Computed values

Within HSE06, LuLi$_{3}$O$_{3}$ (P$\bar{3}$1m) is found to have a V/N of 10.4 Å3/atom.
Within PET-MAD-S 1.6 (machine-learned potential), GaVC2 (P63mc) is found to have a V/N of 12.0 Å3/atom.
Zn$_{2}$CaP$_{2}$ (P$\bar{3}$m1) (at 10 GPa) was studied in LDA, where its V/N equals 16.3 Å3/atom. Experimentally, Zn2CaP2 (P-3m1) at ambient pressure has a volume of 19.31 Å³/atom (diffraction).
Within r²SCAN+rVV10, HgCuSbTeSe$_{2}$ (Cmc2$_{1}$) is found to have a V/N of 27.1 Å3/atom.
Within r2SCAN, Lu5Pt3B (P63/mcm) is found to have a V/N of 20.2 Å3/atom.
Within PBEsol, alpha-SnWO$_{4}$ ((010) plane strained biaxially by -1.2%) is found to have a V/N of 13.4 Å3/atom. When unstrained SnWO4 (Pnna) is measured, the volume is 13.65 Å³/atom (diffraction).
rock-salt lanthanum phosphide (Fm$\bar{3}$m) was studied in PBE+rVV10L, where its V/N equals 27.4 Å3/atom. Experiment gives LaP (Fm-3m) a volume of 27.18 Å³/atom (diffraction).
Mn$_{3}$Hg$_{2}$O$_{8}$ (C2/m) was studied in r²SCAN+U, where its V/N equals 11.7 Å3/atom.
Within BLYP, α-aluminium fluoride (R$\bar{3}$c) ((0001) plane strained biaxially by -1.5%) is found to have a V/N of 11.9 Å3/atom. In the lab, unstrained AlF3 (R-3c) shows a volume of 10.92 Å³/atom (diffraction).
HfRh$_{2}$Ge (I4/mmm) was studied in r2SCAN, where its V/N equals 15.3 Å3/atom.
Within PBE, hcp hafnium (P6$_{3}$/mmc) (at 6 GPa) is found to have a V/N of 21.5 Å3/atom. When Hf (P63/mmc) at ambient pressure is measured, the volume is 22.38 Å³/atom (diffraction).
NaCuC$_{2}$N$_{2}$ (C2/m) was studied in r2SCAN, where its V/N equals 16.2 Å3/atom.